Simulation summary

SrRh3B2 in P6/mmm was studied in r²SCAN, where its density equals 8.58 g/cm³, its energy above competing phases equals -2 meV/atom, its cohesive energy equals 5.69 eV/atom and its states at Fermi level equals 0.21 per eV per atom.
AlGe2N3 in P3m1 was studied in r²SCAN, where its density equals 4.64 g/cm³, its energy above competing phases equals 168 meV/atom and its cohesive energy equals 4.76 eV/atom.
Zn5Ga12O2N14 in Pm was studied in r²SCAN, where its density equals 5.76 g/cm³, its energy above competing phases equals 31 meV/atom and its cohesive energy equals 4.11 eV/atom.
Mg2HgTe3 in I-4m2 was studied in r²SCAN, where its density equals 5.09 g/cm³, its energy above competing phases equals 10 meV/atom and its cohesive energy equals 2.55 eV/atom.
Within r²SCAN, Re2N in P-31m is found to have a density of 18.10 g/cm³, an energy above competing phases of 483 meV/atom, a cohesive energy of 6.23 eV/atom and a states at Fermi level of 0.48 per eV per atom.
InGa9Al2 in P4/mmm was studied in r²SCAN, where its density equals 6.04 g/cm³.
Within r²SCAN, PbOs2O6 in P-31m is found to have a density of 9.03 g/cm³, an energy above competing phases of 45 meV/atom and a cohesive energy of 5.18 eV/atom.
Within r²SCAN, Pd4Cu in I4/mmm is found to have a density of 11.4 g/cm³.
amorphous Si25.9Al8.4Zr5.6O29.5N30.7 was studied in r²SCAN+rVV10 (remark: a learned potential made the glass), where its density equals 3.36 g/cm³.
LaAl3Te6 in C2/m was studied in r²SCAN+rVV10, where its density equals 4.97 g/cm³ and its cohesive energy equals 3.89 eV/atom.
Within r²SCAN, Co2VSiGe in Cmcm is found to have a density of 6.792 g/cm³, a mean distance to the nearest neighbour of 2.328 Å, a lattice constant a of 5.186 Å, a lattice constant b of 9.811 Å, a lattice constant c of 5.181 Å and a mean distance from Si to its 5 nearest neighbours of 2.223 Å.
Within r²SCAN+rVV10, LaBi26MnSe18S3 in R3 is found to have a density of 7.97 g/cm³, an energy above competing phases of 37 meV/atom, a cohesive energy of 3.10 eV/atom and a states at Fermi level of 0.15 per eV per atom.
Within r²SCAN, Ge2C in I-4m2 is found to have a density of 5.770 g/cm³, a mean distance to the nearest neighbour of 2.099 Å, a lattice constant a of 3.481 Å, a lattice constant c of 14.94 Å and a mean distance from the C site to its 4 nearest neighbours of 2.053 Å.
Within r²SCAN+rVV10, AgGaSi2P4 in I-4 is found to have a density of 3.83 g/cm³, an energy above competing phases of -7 meV/atom and a cohesive energy of 4.00 eV/atom.
OsAs4 in C2221 was studied in r²SCAN, where its density equals 8.543 g/cm³, its mean distance to the nearest neighbour equals 2.430 Å, its lattice constant a equals 5.516 Å, its lattice constant b equals 11.36 Å, its lattice constant c equals 6.081 Å and its mean distance from the As site to its 4 nearest neighbours equals 2.492 Å.
Within r²SCAN, Sr2NiGa5Si in P63/mmc is found to have a density of 5.26 g/cm³, an energy above competing phases of 202 meV/atom, a cohesive energy of 3.35 eV/atom and a states at Fermi level of 0.36 per eV per atom.
Within r²SCAN+rVV10, ZrGe2F8 in C2/m (remark: elastically unstable) is found to have a density of 3.90 g/cm³.
Within r²SCAN+U, NiAl2O3(O2) in C2/c is found to have a density of 4.49 g/cm³ and an energy above competing phases of 116 meV/atom.
Within r²SCAN+rVV10, amorphous La41Si25Ti25Zr9 oxide (remark: a learned potential made the glass) is found to have a density of 4.871 g/cm³, a Young's modulus of 91.4 GPa, a mean coordination of the cations of 6.03, a mean bond length of 2.207 Å and a formation energy of -3.49 eV/atom.
Within r²SCAN+rVV10, amorphous Zn30.4In9.7Ga6O53.9 (remark: a learned potential made the glass) is found to have a density of 5.822 g/cm³, a Young's modulus of 95.070 GPa, a mean coordination of the cations of 4.447, a mean bond length of 2.016 Å and a formation energy of -1.657 eV/atom.
LuGaO3 in P63cm was studied in r²SCAN, where its density equals 8.23 g/cm³, its energy above competing phases equals 12 meV/atom and its cohesive energy equals 6.13 eV/atom. In the lab, LuGaO3 (phase not stated) shows a density of 8.8 g/cm³.
Within r²SCAN+rVV10, ZnSc2S4 in Fd-3m is found to have a density of 3.29 g/cm³ and a cohesive energy of 5.06 eV/atom.
Within r²SCAN, CuAu-I-type MnNi is found to have a density of 7.581 g/cm³, a mean distance to the nearest neighbour of 2.529 Å, a lattice constant a of 2.915 Å, a lattice constant c of 2.929 Å and a mean distance from the Mn site to its 12 nearest neighbours of 2.657 Å. In the lab, it shows a = 2.61, c = 3.49 Å (diffraction).
Within r²SCAN+rVV10, ZnGa2As2 in P63/mmc is found to have a density of 5.66 g/cm³, an energy above competing phases of 315 meV/atom, a cohesive energy of 2.81 eV/atom and a states at Fermi level of 0.28 per eV per atom.
amorphous Si69Ca31 oxide was studied in r²SCAN+rVV10 (remark: a learned potential made the glass), where its density equals 2.523 g/cm³, its Young's modulus equals 67.257 GPa, its mean coordination of the cations equals 4.549, its mean bond length equals 1.915 Å and its formation energy equals -3.096 eV/atom.
La3MoN5 in P4/ncc (spin-paired calculation) was studied in r²SCAN, where its density equals 6.71 g/cm³ and its cohesive energy equals 6.01 eV/atom.
Within r²SCAN, VSbO4 in Pnna is found to have a density of 5.24 g/cm³ and a cohesive energy of 5.15 eV/atom. In experiments on VSbO4 (P42/mnm), the density is 5980 kg/m³.
ordered Mg0.25Hg0.75O in P-4m2 was studied in r²SCAN, where its density equals 8.904 g/cm³, its mean distance to the nearest neighbour equals 2.160 Å, its lattice constant a equals 3.467 Å, its lattice constant c equals 10.70 Å and its mean distance from the Hg site to its 4 nearest neighbours equals 2.267 Å.
Within r²SCAN, Ti4Mo2Mn7 in R-3m is found to have a density of 6.90 g/cm³, a cohesive energy of 4.14 eV/atom and a states at Fermi level of 0.85 per eV per atom.
Within r²SCAN, Co5Pt in R32 is found to have a density of 11.68 g/cm³, an energy above competing phases of 49 meV/atom, a cohesive energy of 4.91 eV/atom and a states at Fermi level of 0.68 per eV per atom.
MgBe3Te4 in P-43m was studied in r²SCAN+rVV10, where its density equals 4.65 g/cm³, its energy above competing phases equals 70 meV/atom and its cohesive energy equals 3.47 eV/atom.
amorphous Si56Sr23Al15B6 oxide was studied in r²SCAN+rVV10 (remark: a learned potential made the glass), where its density equals 2.922 g/cm³, its Young's modulus equals 63.202 GPa, its mean coordination of the cations equals 4.637, its mean bond length equals 1.979 Å and its formation energy equals -3.092 eV/atom.